r2SCAN+U run on monoclinic AgScCr2O7 in C2 finished: cell volume per atom = 13.4 Å^3/atom
r2SCAN+U run on monoclinic CeCmCl5 in P21/m finished: cell volume per atom = 27.1 Å^3/atom
r²SCAN run on rhombohedral LaNiPdZn in R3m finished: cell volume per atom = 19.3 Å^3/atom
r2SCAN+rVV10 run on trigonal CsAu3Te2 in P-3m1 finished: cell volume per atom = 33.3 Å^3/atom
optB88-vdW run on Y3Sc2InN6 in P4/mmm finished: cell volume per atom = 13.4 Å^3/atom
r²SCAN run on HfCoB4 in Pbam finished: cell volume per atom = 8.6 Å^3/atom
r²SCAN run on HfTiB2 in Pmc21 finished: cell volume per atom = 11.8 Å^3/atom
GFN1-xTB (tight binding) run on GaO in F-43m finished: cell volume per atom = 16.0 Å^3/atom
r²SCAN run on cubic BaSrAlTaO6 in F-43m finished: cell volume per atom = 12.3 Å^3/atom
r²SCAN run on hexagonal Hf3Ir2In3 in P-62m finished: cell volume per atom = 19.7 Å^3/atom
r²SCAN run on rhombohedral Ga5P3Sb2 in R3m finished: cell volume per atom = 23.5 Å^3/atom
PBEsol run on tetragonal Y4Pt3Pd in P4/mmm finished: cell volume per atom = 20.6 Å^3/atom
PBEsol run on monoclinic Sn2GeSiO8 in C2/m finished: cell volume per atom = 10.3 Å^3/atom
r²SCAN run on hexagonal CeCo2Al3 in P6/mmm (remark: doubtful) finished: cell volume per atom = 16.1 Å^3/atom
r²SCAN run on monoclinic LaAg3Ga3 in P21/m finished: cell volume per atom = 19.9 Å^3/atom
LAK run on anatase (TiO2), -1.5% [100] uniaxial strain finished: cell volume per atom = 11.7 Å^3/atom [expt.: unstrained TiO2 (I41/amd): volume = 12.01 Å³/atom (diffraction)]
r²SCAN run on trigonal Cu2ScGaO4 in P-3m1 finished: cell volume per atom = 11.8 Å^3/atom
r2SCAN+U run on orthorhombic perovskite KMnF3 in Pnma finished: cell volume per atom = 14.6 Å^3/atom [expt.: KMnF3 (Pm-3m): volume = 14.68 Å³/atom (240 K, diffraction)]
r²SCAN run on orthorhombic ScVRh2Sb2 in Pmn21 finished: cell volume per atom = 19.3 Å^3/atom
r²SCAN run on LaNb2O6 in C2/m finished: cell volume per atom = 14.2 Å^3/atom
r2SCAN+rVV10 run on trigonal KCaNpBr6 in P-31c finished: cell volume per atom = 36.5 Å^3/atom
r²SCAN run on orthorhombic Ag5Sb in Cmmm finished: cell volume per atom = 18.6 Å^3/atom
PBEsol run on Be2Cd3SSe4 in I-4m2 finished: cell volume per atom = 22.5 Å^3/atom
r2SCAN+rVV10 run on Cu3SF in P1 finished: cell volume per atom = 13.4 Å^3/atom
r²SCAN run on BaCoIrAs2 in I-4m2 finished: cell volume per atom = 21.0 Å^3/atom
MACE-MPA-0 (machine-learned potential) run on ZnGaPO in Pca21 finished: cell volume per atom = 15.9 Å^3/atom
r²SCAN run on orthorhombic CsWSbO6 in Ima2 finished: cell volume per atom = 15.3 Å^3/atom
SOGGA run on trigonal Hg3Zn5S5Se3 in P3m1, biaxial ε∥ = -1%, (0001) plane finished: cell volume per atom = 22.1 Å^3/atom
r2SCAN+U run on orthorhombic BaFeSi4O10 in P21212 finished: cell volume per atom = 14.2 Å^3/atom [expt.: volume = 13.62 Å³/atom (diffraction)]
PBEsol run on In4Ga2AlAs7 in C2, +0.8% biaxial strain in the (001) plane finished: cell volume per atom = 26.0 Å^3/atom
HISS run on monoclinic Ag2CdSnS3Se in Cm finished: cell volume per atom = 25.3 Å^3/atom
r²SCAN run on Ti4CAs2P in P-3m1 finished: cell volume per atom = 14.7 Å^3/atom